Formula; Space group; lab value; Theory; ΔE_f [eV per atom]
AuNb2C; R-3m; -; r2SCAN+SOC; -0.5
CdLa2Si2; P4/mbm; -; r2SCAN meta-GGA; -0.7
CH3NH3C4H5O6; P1; -; r2SCAN+rVV10; -0.7
PdFe15; Pm-3m; -; r2SCAN meta-GGA; 0.0
CS14; R-3m; -; HSE06+D3; 0.1
C5H9Al3FN2O12P3; P-1; -; r2SCAN+rVV10; -1.6
AlBiO3; Pnma; -; r2SCAN meta-GGA; -2.2
B11 AgZr; -; -; revTPSS; -0.1
Sr2IrSiSe6; P21; -; r2SCAN meta-GGA; -1.1
sodium trititanate (Na2Ti3O7); P21/m; formation enthalpy -3.007 eV/atom (298 K, Kubaschewski's thermochemical tables); r2SCAN meta-GGA; -3.0
Cu2Ca3; Cmc21; -; r2SCAN+rVV10; -0.1
CsCl-type BeCo; -; -; r2SCAN meta-GGA; -0.2